Calculated properties

La<sub>3</sub>Gd<sub>5</sub>O<sub>12</sub> in I2<sub>1</sub>2<sub>1</sub>2<sub>1</sub>, T/K = 600 by r²SCAN => median free path (heat carriers) 47 nm, median speed (heat carriers) 2.7 km/s, median lifetime (heat carriers) 15 ps
Yb<sub>4</sub>Os<sub>7</sub>Ge<sub>6</sub> in Im-3m by r²SCAN => states at Fermi level with spin-orbit coupling 1.12 per eV per atom
Sb<sub>6</sub>S<sub>4</sub>Te<sub>5</sub> in C2/m, two-dimensional crystal, 1L by rVV10 => formation energy -0.10 eV per atom
VRh in Cmmm by PET-OMat-S (machine-learned potential) => volume 13.7 Å³ per atom; vs experiment: VRh (P4/mmm): volume = 13.58 Å³/atom (diffraction)
Ni<sub>4</sub>SbAs in Imma by r²SCAN => plasma frequency 3.75 eV, rms Fermi velocity 3.45 ×10⁵ m/s, resistivity times mean free path 12.9 ×10⁻¹⁶ Ω m², lowest plasma frequency 2.95 eV, highest plasma frequency 4.71 eV, resistivity times mean free path along best axis 8.30 ×10⁻¹⁶ Ω m²
HfZr2Au in P4mm by r²SCAN => formation energy -0.31 eV per atom
CaCu2GaF8 in C2/m by HSE06 => sizes of the largest moments within atomic spheres (Cu) 0.44 μB
Ca2Hg3CdO6 in P63/mcm by r²SCAN => volume 17.0 Å³ per atom
La4Cu3Ge in Pmm2, +1.6% biaxial strain in the (001) plane by HISS => volume 26.5 Å³ per atom
BaTiO<sub>3</sub> (barium titanate) in Amm2, F<sub>O</sub>, Wyckoff 4e, x = 0.5, y = 0.24, z = 0.27 by HSE06 (remark: further charges may be stable; By its imaginary polar vibration the perfect crystal would distort at 0 K, and these numbers are for the undistorted form) => transition level above valence band (+1/0) 3.29 eV, transition level below conduction band (+1/0) 0.63 eV
Mn2FeAs2 in Ibam by r²SCAN => magnetic moment 1.20 μB per atom
RuPdGa<sub>2</sub> in P4/mmm by vdW-DF2 => density of states within about 0.2 eV of the Fermi level 0.366 states/eV per atom
Hf<sub>3</sub>Zr<sub>3</sub>GeSi<sub>2</sub> in P-62m by r²SCAN => elastic constant C33 193.2 GPa, elastic constant C44 92.90 GPa, Poisson's ratio (Hill average) 0.259, longitudinal speed of sound in a polycrystal 5.204 km/s, transverse speed of sound in a polycrystal 2.968 km/s, elastic Debye temperature 364.4 K
Sr<sub>4</sub>TiGeO<sub>8</sub> in Cmmm by MS0 (remark: doubtful) => hole mass (harmonic mean over directions) 1.470 m_e
Ti<sub>5</sub>Ru in Cmmm, +2% uniaxial deformation along [100] by r²SCAN => lowest optical phonon at the zone centre (negative if imaginary) 111.2 cm⁻¹
Sc7Ge2Te2 in Imm2 by GGA-PBEsol => mean linear thermal expansion at 300 K in the full quasi-harmonic approximation by PBEsol 13.3 10⁻⁶/K, share of the positive part of the expansion at 300 K that modes with a negative Grüneisen parameter cancel, by PBEsol 0.00 %
CrGeNbO<sub>6</sub> in P4<sub>2</sub>nm by r2SCAN+U => mean Bader charge (Cr) 1.93 e, mean Bader charge (Ge) 2.58 e, mean Bader charge (Nb) 2.92 e, mean Bader charge (O) -1.24 e
C<sub>2</sub>Cl<sub>6</sub>Zn in P2<sub>1</sub>/c, at a pressure of 2 GPa by HLE17 (remark: doubtful) => hole mass (harmonic mean over directions) 2.443 m_e
NaLi<sub>2</sub>Np<sub>3</sub>S<sub>6</sub> in C2/m by r2SCAN shifted to the HSE06 gap => computed onset above band gap 0.31 eV, onset of direct absorption at 10 per μm 1.56 eV, direct absorption at 589 nm 30 per μm, efficiency of an ideal solar cell 0.5 μm thick by direct absorption 20.7 %
Zn<sub>3</sub>In<sub>2</sub>S<sub>6</sub> in P3m1 by r2SCAN+rVV10 => elastic constant (C11) 113 GPa, elastic constant (C12) 51.4 GPa, elastic constant (C13) 44.2 GPa, elastic constant (C33) 105 GPa, elastic constant (C44) 18.7 GPa, elastic constant (C14) -1.8 GPa
InAl2PAs2 in P3m1, +1% uniaxial strain along [0001] by HSE06 => computed band gap 1.58 eV
SiO<sub>2</sub> (silica) in P6<sub>2</sub>22, +2.4% [0001] uniaxial strain, lateral dimensions fixed by G0W0+BSE => binding energy of the lowest direct exciton 1.156 eV, refractive index at 589 nm with excitons 1.522; vs experiment: unstrained SiO2 (high-temperature quartz, P6222): refractive index = 1.535 (at 589 nm, mean index); unstrained SiO2 (α-quartz, P3121): exciton binding energy = 0.6 eV (single crystal, approximate, absorption edge minus first exciton peak)
CsGeB<sub>3</sub>O<sub>7</sub> in Pna2<sub>1</sub> by LAK => lattice constant a 9.624 Å, lattice constant b 9.798 Å, lattice constant c 7.044 Å; vs experiment: a = 9.542, b = 9.823, c = 7.009 Å (293 K, diffraction, on the paper's own axes)
FeVMoO<sub>7</sub> in P-1 by r2SCAN+U => bulk modulus 77 GPa